GGA-PBEsol predicts that Ag3SeH in Pm-3m has a V/N of 14.9 A^3/atom. r²SCAN gives Ba3Zn2Sn3 in Cmcm a formation energy per atom of -0.63 eV atom⁻¹. r²SCAN+U predicts that MnWO4 (manganese tungstate) in C2/c has a zz component of the Mn electric-field-gradient tensor in its principal axis system of 10.8 ×10²¹ V/m², an EFG asymmetry parameter η at the Mn site of 0.63, a magnitude of e²qQ/h at the Mn site of 86.1 MHz, a highest pure quadrupole resonance frequency of manganese of 24.2 MHz, a zz component of the W electric-field-gradient tensor in its principal axis system of 21.6 ×10²¹ V/m² and an EFG asymmetry parameter η at the W site of 0.85. r²SCAN gives Ca3Cr3N5 in P-1 a C24 of 0.3 GPa, a C25 of -9.7 GPa, a C26 of 19.4 GPa, a C34 of -2.9 GPa, a C35 of -18.5 GPa and a C36 of 0.6 GPa. HSE gives rock-salt zinc telluride (remark: without LO-TO splitting) a highest-frequency Γ mode without LO–TO splitting of 42 cm⁻¹. When ZnTe (zinc blende, F-43m) is measured, the highest zone-centre phonon is 177 cm⁻¹ (single crystal, 300 K, off-resonance Raman). r²SCAN+rVV10 gives C6H3Br3O2 in P212121 a formation energy per atom of -0.21 eV atom⁻¹. r²SCAN+rVV10 with HSE06 band edges predicts that a substitutional Sm impurity at the Cu site in Cu2BeSiTe4 in I-42m (at the chemical potential limit most favorable to the defect) (remark: further charges may be stable) has a defect formation energy at the valence band maximum (q = +2) of 2.71 eV, a defect formation energy at the valence band maximum (q = +1) of 2.93 eV and a defect formation energy at the valence band maximum (q = 0) of 3.25 eV. r²SCAN gives LiBaH3 in Pm-3m a per-axis rms displacement of Li atoms from equilibrium at 298 K of 0.117 Å, a per-axis rms displacement of Ba atoms from equilibrium at 298 K of 0.090 Å and a per-axis rms displacement of H atoms from equilibrium at 298 K of 0.161 Å. r²SCAN+rVV10 gives Fm-3m Al(100) on R-3 CrI3(0001) (remark: this method failed a lab check: work of separation) an interfacial work of separation of 0.304 J m-2. r²SCAN+rVV10 gives Cs2S5 (dicesium pentasulfide) in P212121 a mean Bader charge on cesium atoms of 0.81 e and a mean Bader charge on sulfur atoms of -0.33 e. r²SCAN predicts that CrZnAl2 in I-4m2 (keeping the WZnAl2 lattice) has a lowest zone-centre optic mode frequency (negative when imaginary) of 168.3 cm⁻¹. r²SCAN+rVV10 gives C22H16AgN2O8S8 in P-1 an absorption cross section per unit volume of a small sphere in water from 400 to 700 nm of 4.1 μm²/μm³ and an absorption cross section per unit volume of a small sphere in water from 700 to 1350 nm of 3.0 μm²/μm³. r²SCAN predicts that Pd3Zn5 in Fmmm has an average interband contribution to Im(ε) in the 800–2500 nm range of 28. HSE06 + spin-orbit coupling gives conduction electrons in BaAgTeF in P4/nmm a largest ratio of power factor to scattering time at 300 K with a thermopower of at least 100 μV/K in magnitude of 2.2 ×10¹⁰ W/(m K² s), a largest ratio of power factor to scattering time at 600 K with a thermopower of at least 100 μV/K in magnitude of 7.5 ×10¹⁰ W/(m K² s) and a largest ratio of power factor to scattering time at 900 K with a thermopower of at least 100 μV/K in magnitude of 28 ×10¹⁰ W/(m K² s). the RPA on formation and cohesion (on r²SCAN's orbitals) gives BeSi(AsO4)2 in P-4 a RPA cohesive energy of 4.82 eV atom⁻¹. r²SCAN shifted to the HSE06 gap predicts that SrPtH3 in C2/c has a refractive index along the b axis at 589 nm of 2.92, a refractive index (589 nm, 23° from c) of 2.92 and a refractive index for 589 nm light polarised at an angle of 43° to the a-axis of 3.19. r²SCAN gives BaTiO3 (barium titanate) in P21/m a per-axis rms displacement of Ba atoms from equilibrium at 0 K of 0.039 Å, a per-axis rms displacement of Ti atoms from equilibrium at 0 K of 0.041 Å and a per-axis rms displacement of O atoms from equilibrium at 0 K of 0.066 Å. G0W0 from r²SCAN+U predicts that AgNi2TeO6 in P1 (start: r²SCAN+U) has a conduction band edge spin splitting (G0W0 on r2SCAN+U) of 1.39 eV and a spin splitting ΔE_VBM (G₀W₀/r²SCAN+U) of 0.13 eV. r²SCAN gives Sc3PdPt2Ga3 in P-62m an average interband contribution to Im(ε) in the 800–2500 nm range of 23. r²SCAN predicts that YRh12B6 in R-3m has an interband ε_2 at 3 eV of 14 and an interband ε_2 at 5 eV of 9.0. r²SCAN+U predicts that Cu(VO)2(PO4)2 in P21/c has a formation energy per atom of -2.28 eV atom⁻¹. r²SCAN predicts that Ti3Mn2Fe in P4/mmm has an average interband contribution to Im(ε) in the 800–2500 nm range of 35. r²SCAN gives BaAg5 in P6/mmm a shortest Ag–Ag bond length of 2.84 Å and a shortest Ba–Ag distance of 3.39 Å. r²SCAN + spin-orbit coupling predicts that p-type carriers in AgCu2SbSe4 in I-42m (remark: The undoped crystal's own electrons and holes change the coefficient by 10 μV/K or more up to 10²⁰ per cm³ at 300 K, up to 10²⁰ at 600 K and up to 10²¹ at 900 K, and the second set's often at heavier doping and lower temperature too. Those values, of which some even have their sign reversed, hang on the overlap, and on giving electrons and holes the same relaxation time. r2SCAN can close a real gap) has a S at carrier concentration 1e+18 cm⁻³ and T = 300 K of -5 μV K⁻¹, a S at carrier concentration 1e+19 cm⁻³ and T = 300 K of 8 μV K⁻¹, a S at carrier concentration 1e+20 cm⁻³ and T = 300 K of 92 μV K⁻¹ and a S at carrier concentration 1e+21 cm⁻³ and T = 300 K of 57 μV K⁻¹. r²SCAN predicts that Hf2Ta2Ni4ZnSn3 in P-42m has a calculated density of 10.83 g/cc, an energy relative to competing phases of 73 meV atom⁻¹ and a cohesive energy of 5.26 eV atom⁻¹. HSE predicts that a neutral La vacancy (next to 3 N and 3 O) in La6CN2O3 in C2/m (36-atom cell, from the pure elements) (remark: doubtful: it includes the strain energy of another functional's geometry) has a formation enthalpy of 2.61 eV. GGA-PBEsol predicts that MnRh7 in Fm-3m has a V/N of 13.4 A^3/atom. r²SCAN + spin-orbit coupling predicts that conduction electrons in BaMgSi in Pnma (remark: The undoped crystal's own electrons and holes change the coefficient by 10 μV/K or more up to 10¹⁸ per cm³ at 300 K, up to 10¹⁹ at 600 K and up to 10²⁰ at 900 K, and the second set's often at heavier doping and lower temperature too. Those values, of which some even have their sign reversed, hang on the gap, and on giving electrons and holes the same relaxation time. r2SCAN usually makes a gap too narrow. HSE06 gives these bands a gap of 0.37 eV) has a S at carrier concentration 1e+18 cm⁻³ and T = 900 K of 19 μV K⁻¹, a S at carrier concentration 1e+19 cm⁻³ and T = 900 K of -24 μV K⁻¹, a S at carrier concentration 1e+20 cm⁻³ and T = 900 K of -200 μV K⁻¹ and a S at carrier concentration 1e+21 cm⁻³ and T = 900 K of -106 μV K⁻¹. r²SCAN+rVV10 predicts that melt-quenched amorphous As9Se91 (remark: a learned potential made the glass) has a harmonic heat capacity at 500 K of 0.312 J/(g K) and a harmonic heat capacity at 600 K of 0.314 J/(g K). r²SCAN+rVV10 gives Ba3Pd2Bi3 in Cmcm a color coordinate L* of 67, a CIELAB red-green coordinate a* of -3, a b* coordinate in CIELAB colour space of -6 and a chroma (C*_ab) of 7. DFT-LDA predicts that TiMo4N3 in I4/mmm has a V/N of 11.0 A^3/atom. r²SCAN predicts that Sc2Ni3Si in P63/mmc has a reflectivity (450 nm) of 53 %, a reflectivity (550 nm) of 55 %, a reflectivity (633 nm) of 55 % and a reflectivity (650 nm) of 57 %.